{"formula": "AlGaAu₅", "sg": "Imma", "xc": "r2SCAN meta-GGA", "avg. Bader vol. (Au) [Å³]": 21.8, "avg. Bader vol. (Ga) [Å³]": 15.4, "avg. Bader vol. (Al) [Å³]": 5.4}
{"formula": "Pd₆DyNaO₈", "sg": "Pm-3", "xc": "r2SCAN meta-GGA", "average Na Bader charge [e]": 0.89, "average Dy Bader charge [e]": 2.18, "average Pd Bader charge [e]": 0.84, "average O Bader charge [e]": -1.02}
{"formula": "Pt₄Si₃Ge", "sg": "R3m", "xc": "MS-PBEl", "remark": "doubtful", "DOS within ~0.2 eV of EF [states/eV per atom]": 0.191}
{"formula": "MgCu2P4", "sg": "Fddd", "xc": "r2SCAN meta-GGA", "hole effective mass along the b axis [m_0]": 0.42, "mh* along c [m_0]": 0.56, "hole eff. mass (a direction) [m_0]": 0.69}
{"formula": "Ba2PdAuAl4", "sg": "Amm2", "xc": "r2SCAN meta-GGA", "number of electrons in occupied 5p states per Ba atom": 6.0, "normalized first moment of the occupied Ba 5p projected density of states about EF [eV]": -13.91, "number of electrons in occupied 4d states per Pd atom": 9.4, "normalized first moment of the occupied Pd 4d projected density of states about EF [eV]": -3.79, "number of electrons in occupied 5d states per Au atom": 9.6, "normalized first moment of the occupied Au 5d projected density of states about EF [eV]": -5.69}
{"formula": "SrKSbS₄", "sg": "P2₁/m", "xc": "r2SCAN+rVV10", "cell volume per atom [A^3/atom]": 28}
{"formula": "RuRb₃F₆", "sg": "P-1", "xc": "r2SCAN meta-GGA", "EFG Vzz (Ru) [×10²¹ V/m²]": -23.4, "asymmetry parameter η of the Ru EFG tensor": 0.05, "magnitude of CQ(Ru) [MHz]": 260, "highest-frequency Ru NQR line [MHz]": 77.9}
{"formula": "Mo₈WNb₃ (001) surface", "sg": "Immm", "case": "14.2 Å film", "xc": "HSE06 hybrid DFT", "calculated band gap [eV]": 0.0}
{"formula": "Sn₃SrS₄", "sg": "Pm", "xc": "r2SCAN+rVV10 and r2SCAN", "maximum squared thickness-shear coupling factor [%]": 2.9, "max. e31,f (clamped film) [C/m2]": 0.52, "highest figure of merit for piezoelectric energy harvesting [GPa]": 0.9}
{"formula": "Rh on Si(001)", "xc": "r2SCAN meta-GGA", "areal energy density of the interface [J m⁻²]": -3.94}
{"formula": "zinc cyanamide", "sg": "R-3m", "xc": "r2SCAN meta-GGA", "directionally averaged lattice thermal conductivity κL at 300 K [W m-1 K-1]": 4.834, "lattice thermal conductivity κ⊥ (normal to c) at 300 K [W m-1 K-1]": 4.037, "κL,c(300 K) [W m-1 K-1]": 6.430, "κl,avg (300 K, no isotope scattering) [W m-1 K-1]": 4.867}
{"formula": "Zn₂Mg₇As₂Te₆", "sg": "P-3m1", "xc": "HSE06 hybrid DFT", "calculated band gap [eV]": 1.3}
{"formula": "Zn₄MgSeTe₄", "sg": "Imm2", "xc": "r2SCAN+D3(BJ)", "cell volume per atom [A^3/atom]": 28}
{"formula": "NiNaH₃", "sg": "Pm-3m", "xc": "r2SCAN meta-GGA", "remark": "The state that began with all its spins parallel has lost its moments, and lies 53 meV per spin above this order in r2SCAN, which is far less than parallel spins do in the model. So its spins don't follow the model, and none of these values can be relied on", "antiferromagnetic ordering temperature [K]": 792, "T_MFA [K]": 1050, "Curie–Weiss temperature [K]": -1080, "magnon bandwidth [meV]": 630, "largest spin-wave velocity [km/s]": 210}
{"formula": "Ru₄Zr₂HfGe₂Si₂", "sg": "Immm", "xc": "r2SCAN meta-GGA", "ΔHf [eV atom⁻¹]": -0.8}
{"formula": "tantalum trialuminide/alumina stack", "xc": "r2SCAN meta-GGA", "remark": "a learned potential made the glass", "work function of the separated electrode [eV]": 4.21, "unrelaxed work of separation [J m⁻²]": 1.60}
{"formula": "LaSn2Bi2", "sg": "Cmcm", "xc": "r2SCAN+rVV10", "avg. Bader vol. (La) [Å³]": 23.9, "avg. Bader vol. (Sn) [Å³]": 28.3, "avg. Bader vol. (Bi) [Å³]": 33.5}
{"formula": "Ba₄Te₃F₂", "sg": "C2/m", "xc": "r2SCAN+rVV10", "cell volume per atom [A^3/atom]": 34}
{"formula": "IrCsSe₂", "sg": "P6₃/mmc", "xc": "WC", "me* [m_0]": 0.31}
{"formula": "Ni9N", "sg": "C2/m", "xc": "r2SCAN meta-GGA", "ΔHf [eV atom⁻¹]": 0.1}
{"formula": "GaZnAg₂Ca₄", "sg": "R-3m", "xc": "r2SCAN meta-GGA", "EFG Vzz (Ag) [×10²¹ V/m²]": -0.45, "asymmetry parameter η of the Ag EFG tensor": 0.00, "EFG Vzz (Zn) [×10²¹ V/m²]": -0.88, "asymmetry parameter η of the Zn EFG tensor": 0.00, "magnitude of CQ(Zn) [MHz]": 2.61, "highest-frequency Zn NQR line [MHz]": 0.782}
{"formula": "Zn₂Ba₂P₂O", "sg": "C2/m", "xc": "r2SCAN meta-GGA", "averaged LO-phonon energy ELO [meV]": 36}
{"formula": "InGaS3", "sg": "P61", "case": "Nb substituting for In, 1 in 6", "xc": "r2SCAN meta-GGA", "remark": "doubtful", "calculated widest gap in the density of states around EF [eV]": 1.318, "lab value": "undoped InGaS3 (P61): band gap = 2.73 eV (imaging spectroscopic ellipsometry)"}
{"formula": "ZnCd₂MgTe₄", "sg": "R3m", "case": "R3m order with 20% unlike pairs", "xc": "PET-OMat-S (machine-learned potential)", "relative energy vs. the R3m ordering with 40% heteroatomic pairs [meV atom⁻¹]": 1.782}